* KTO (KTaO$_{3}$) (space group R$\bar{3}$, No. 148): PET-OMAD-S (machine-learned potential) lowest zone-center optical phonon frequency (negative if imaginary) 87.82 cm⁻¹, mean linear thermal expansivity at 300 K 13.43 10⁻⁶/K, average Grüneisen parameter at 300 K 1.205, C$_{p}$(300 K) 99.65 J/(mol K), S(298.15 K) 118.20 J/(mol K) [experiment: KTaO3 (Pm-3m): heat capacity = 100 J/(mol K) (powder, 303.15 K, differential scanning calorimetry); KTaO3 (cubic perovskite, Pm-3m): linear thermal expansion coefficient = 6.7 10⁻⁶/K (single crystal), Grüneisen parameter = 1.4 (298 K)]
* Hf$_{3}$ZrCN$_{3}$ (space group Pm$\bar{3}$m, No. 221): r2SCAN lowest zone-center optical phonon frequency (negative if imaginary) 152.3 cm⁻¹, mean linear thermal expansivity at 300 K 6.034 10⁻⁶/K, average Grüneisen parameter at 300 K 1.819, C$_{p}$(300 K) 158.56 J/(mol K), S(298.15 K) 164.80 J/(mol K)